Calculated properties

crystal  space group  case  method  remark  result  measured
magnesium zinc oxide Mg5ZnO6  C2/m  electrons  HSE06+SOC  -  max. power factor/τ (T = 300 K) 2.4 ×10¹⁰ W/(m K² s); max. power factor/τ (T = 600 K) 6.8 ×10¹⁰ W/(m K² s); max. power factor/τ (T = 900 K) 12 ×10¹⁰ W/(m K² s)  -
Sn2ZnS2Se  Cmc21  -  GGA-PBEsol  -  hole effective mass (harmonic mean over directions) 0.604 m_0  -
copper tin bromide CuSnBr3  C2/m  -  r2SCAN+rVV10 shifted to the HSE06 gap  -  long-wavelength refractive index 2.22; high-frequency dielectric constant 4.91; optical constant n at 589 nm 2.33; long-wavelength refractive-index anisotropy 0.166; birefringence Δn at 589 nm 0.206; photon energy hν at the 1 per micron onset of direct absorption 3.09 eV  -
cadmium iron selenide Cd3FeSe4  Pmm2  -  r²SCAN  -  largest atomic magnetic moment 3.35 μ_B; μ_0M_s 0.00 T; energy of the lowest non-ferromagnetic order relative to the ferromagnetic state -27 meV per magnetic atom  -
Zn0.933Ca0.067Se  F-43m  random alloy  HSE  -  theoretical band gap including spin-orbit coupling 2.33 eV; theoretical band gap bowing parameter 1.38 eV  -
orthorhombic perovskite ScAlO3  -  -  r²SCAN  -  direction-averaged coefficient of linear thermal expansion (CLTE) at 300 K 7.2 ppm/K; average linear thermal expansion coefficient between 300 and 1000 K 9.1 ppm/K; fully quasi-harmonic thermal expansion coefficient at 300 K 7.4 ppm/K; Grüneisen parameter γ at 300 K 1.52; thermal pressure slope αV·KT at 300 K 4.7 MPa/K; ΔVZP/V_static 0.90 % of volume  linear thermal expansion coefficient = 9 10⁻⁶/K (283 to 1373 K, high-temperature X-ray powder diffraction)
calcium nickel tin arsenide Ca2Ni4SnAs3  P-4m2  -  r²SCAN  metallic, and in good metals electrons carry most of the heat  bulk-to-shear modulus ratio 2.65; vl 4.93 km/s; shear wave velocity 2.47 km/s; Debye velocity 2.77 km/s; Debye temperature 321 K; minimum lattice contribution to the thermal conductivity 0.83 W m⁻¹ K⁻¹  -
CuInBr4  I-4  -  optB88-vdW  doubtful: it relaxed to a cell whose proportions differ from the given one's by over 8%  theoretical bandgap energy 0.9 eV  -
hexagonal Ru(0001) with a fcc Cu(111) overlayer, coincidence cell 4  -  -  r2SCAN+rVV10  -  W_sep 3.98 J m-2; shortest nearest-neighbor distance across the interface 2.44 angstrom; CPD -0.344 eV  -
ZrTaNi2Au2Al2  P3m1  -  r²SCAN  -  D(E) averaged from about 0.2 eV below to about 0.2 eV above EF 0.405 states/eV per atom  -
Mg5In intermetallic  Cm  -  r²SCAN  -  reflectivity at 450 nm 90 %; reflectivity at 550 nm 89 %; reflectivity at 633 nm 89 %; reflectivity at 650 nm 89 %  -
Ca5Ag2Sn5 intermetallic  C2/m  -  r²SCAN  -  position of the reflectivity dip 720 nm; reflectance at the dip 39 %  -
ZnF2(100) with a Ni(111) overlayer  -  -  r2SCAN+rVV10 with HSE06 band edges  -  n-type barrier height 1.91 eV  -
La2RhAl intermetallic  Amm2  -  r²SCAN  -  incompressibility 56 GPa  -
Ga4PAs2Sb  I-42m  -  WC  -  hole effective mass (harmonic mean over directions) 0.070 m_0  -
RuRh6Ga intermetallic  P4/mmm  -  r²SCAN  -  nearest-neighbour Rh–Rh distance 2.66 angstrom; nearest-neighbour Ru–Rh distance 2.66 angstrom; nearest-neighbour Rh–Ga distance 2.68 angstrom  -
iron gallium silicide Fe3GaSi2  P4/mmm  -  r²SCAN  -  E_form -0.1 eV/atom  -
Al10Si2O19  Pm  electrons  HSE06+SOC  -  max. power factor/τ (T = 300 K) 3.2 ×10¹⁰ W/(m K² s); max. power factor/τ (T = 600 K) 6.9 ×10¹⁰ W/(m K² s); max. power factor/τ (T = 900 K) 10 ×10¹⁰ W/(m K² s)  -
WCoRh2 intermetallic  Amm2  -  r²SCAN  -  magnetization M 0.0 μB per atom  -
CdZnO2  Cmc21  -  r²SCAN  -  electron effective mass along the b axis 0.10 m_0; a-axis electron effective mass 0.12 m_0; me*[001] 0.15 m_0  -
Zr2Pd2Ga3 intermetallic  C2/m  -  r²SCAN  -  CIELAB lightness 80; a* value 0.00; b* 4; chroma C* 5  -
potassium copper niobium selenide KCu2NbSe4  Ama2  Fe replacing Nb (Fe_Nb)  r2SCAN+rVV10 with HSE06 band edges  -  transition level ε(+/0) measured from the VBM 0.34 eV; transition level ε(+/0) measured down from the CBM 1.87 eV; transition level ε(0/-) measured from the VBM 0.90 eV; transition level ε(0/-) measured down from the CBM 1.31 eV; transition level ε(-/2-) measured from the VBM 1.43 eV; transition level ε(-/2-) measured down from the CBM 0.79 eV  -
GaPO2S2  C2  -  r²SCAN  signs depend on the cell's orientation  r61 (electronic contribution) -1.20 pm/V; r32 (electronic contribution) 1.30 pm/V; r41 (electronic contribution) 0.91 pm/V; r43 (electronic contribution) 1.36 pm/V; r12 (electronic contribution) -1.16 pm/V; r22 (electronic contribution) -0.28 pm/V  -
Co5Ni6Rh intermetallic  Cmmm  -  r²SCAN  -  occupation n_3d per Co atom 7.7; centroid of the occupied Co 3d PDOS (EF = 0) -3.01 eV; occupation n_3d per Ni atom 8.8; centroid of the occupied Ni 3d PDOS (EF = 0) -2.39 eV; occupation n_4d per Rh atom 8.4; centroid of the occupied Rh 4d PDOS (EF = 0) -3.32 eV  -